| compound | space group | functional | remark | result | measured |
|---|---|---|---|---|---|
| cubic HfCoIrZn | F-43m, No. 216 | r²SCAN | - | mean atomic volume 14.7 Å3/atom | - |
| tetragonal TiMnPt2 | P4/mmm, No. 123 | r²SCAN | - | ρλ along the worst axis 14.2 ×10⁻¹⁶ Ω m²; degree of transport spin polarisation -57 % | - |
| Nb3Ir5 | Amm2 | MACE-MPA-0 (machine-learned potential) | without LO-TO splitting | maximum zone-center phonon frequency (no LO-TO splitting) 243 cm^-1 | - |
| monoclinic Cs2Rb3NaCl6 | C2/m, No. 12 | r2SCAN+rVV10 | - | energy above the convex hull 56 meV per atom; cohesive energy (E_coh) 3.31 eV atom⁻¹; calculated density 3.00 g/cm^3 | - |
| triclinic In2CrCl2F2 | P-1, No. 2 | r2SCAN+U+rVV10 shifted to the HSE06 gap | - | refractive index at 589 nm at 39° to the c axis 2.15; principal refractive index at 589 nm (26° from b) 2.21; RI at 589 nm (vibration direction 9° from a) 2.29 | - |
| V3Fe2Pt3 | Immm | r²SCAN | - | ⟨q_Bader⟩(V) 1.10 e; ⟨q_Bader⟩(Fe) 0.19 e; ⟨q_Bader⟩(Pt) -1.23 e | - |
| orthorhombic YAu7Ga5 | Imm2, No. 44 | r²SCAN | - | Re(ε) at 633 nm -20; optical dielectric constant (imaginary part, 633 nm) 22 | - |
| tetragonal ordered Cd0.25Zn0.75S | I-42m, No. 121 | TASK | - | calculated E_gap 3.39 eV | Cd0.25Zn0.75S (alloy, P63mc): band gap = 3.2 eV (film, optical absorption) |